Experimental results

Ba2MgWO6 (Fm-3m, Z = 4, powder X-ray diffraction) by measurement -> conventional cell volume 531 Å³
Na4Zr2TiC4O16 (C2/c, Z = 4, diffraction) by measurement -> conventional cell volume 1210 Å³
ZnH4C4S4N6 (P212121, 76 atoms per cell, 293 K, diffraction) by measurement -> conventional cell volume 1040 Å³
CdIn2Se4 (P-42m, Z = 1, 300 K, powder X-ray diffraction) by measurement -> conventional cell volume 197 Å³
Mn2O3 (β, cI80, Ia-3, Z = 16) by measurement -> conventional cell volume 833 Å³
LuTl3 (Pm-3m, 4 atoms per cell, diffraction) by measurement -> conventional cell volume 100 Å³
PrOBr (P4/nmm, 6 atoms per cell, single crystal, 293 K, single-crystal X-ray diffraction) by measurement -> conventional cell volume 124 Å³
PuRh3 (Pm-3m, Z = 1, X-ray powder diffraction) by measurement -> conventional cell volume 66 Å³
KLi3B4O8 (R-3, hexagonal axes, 144 atoms per cell, 296 K, diffraction) by measurement -> conventional cell volume 1450 Å³
Lu3Al5O12 (Ia-3d, Z = 8, single crystal) by measurement -> conventional cell volume 1690 Å³
BiAu2 (Fd-3m, 24 atoms per cell, diffraction) by measurement -> conventional cell volume 501 Å³
Rh2O3 (corundum type, R-3c, hexagonal axes, 30 atoms per cell) by measurement -> conventional cell volume 312 Å³
LiClO4(H2O)3 (H4_18 type, P63mc, Z = 2) by measurement -> conventional cell volume 281 Å³
YbGeIr (Pnma, Z = 4, diffraction) by measurement -> conventional cell volume 214 Å³
Pd3Si (Pnma, Z = 4, diffraction) by measurement -> conventional cell volume 228 Å³
DyMg3 (Fm-3m, Z = 4, diffraction) by measurement -> conventional cell volume 388 Å³
ErCo3B2 (P6/mmm, 6 atoms per cell, X-ray diffraction) by measurement -> conventional cell volume 66 Å³
LiPd2Sn (cubic, Fm-3m, Z = 4, X-ray diffraction) by measurement -> conventional cell volume 245 Å³
Cs3Mo2Cl9 (hexagonal, K3W2Cl9-related, P63/mmc, Z = 2) by measurement -> conventional cell volume 820 Å³
NbIrTe4 (orthorhombic layered, Pmn21, Z = 4, single crystal, 300 K, single-crystal X-ray diffraction) by measurement -> conventional cell volume 624 Å³
MnTe (α, NiAs type, P63/mmc, 4 atoms per cell, 823 K) by measurement -> conventional cell volume 103 Å³
KHoS2 (NaFeO2 type, R-3m, hexagonal axes, 12 atoms per cell) by measurement -> conventional cell volume 304 Å³
YbGa (P4/mmm, 2 atoms per cell, diffraction) by measurement -> conventional cell volume 46 Å³
Tb (hcp, P63/mmc, 2 atoms per cell, 298 K) by measurement -> conventional cell volume 64 Å³
CeIn3 (Cu3Au type, Pm-3m, 4 atoms per cell) by measurement -> conventional cell volume 103 Å³
NaGdO2 (I41/amd, Z = 4, diffraction) by measurement -> conventional cell volume 228 Å³
Li2MnBr4 (Cmmm, Z = 2, neutron powder diffraction) by measurement -> conventional cell volume 334 Å³
CaMg(CO3)2 (dolomite, R-3, hexagonal axes, Z = 3, 973 K) by measurement -> conventional cell volume 328 Å³
YMn2Si2 (ThCr2Si2 type, I4/mmm, Z = 2, powder, 293 K, neutron diffraction) by measurement -> conventional cell volume 163 Å³
GdMn2Ge2 (ThCr2Si2 type, I4/mmm, Z = 2, powder, X-ray diffraction) by measurement -> conventional cell volume 177 Å³
La2Br5 (P21/m, 14 atoms per cell, diffraction) by measurement -> conventional cell volume 450 Å³
Pt (fcc, Fm-3m, 4 atoms per cell) by measurement -> conventional cell volume 60 Å³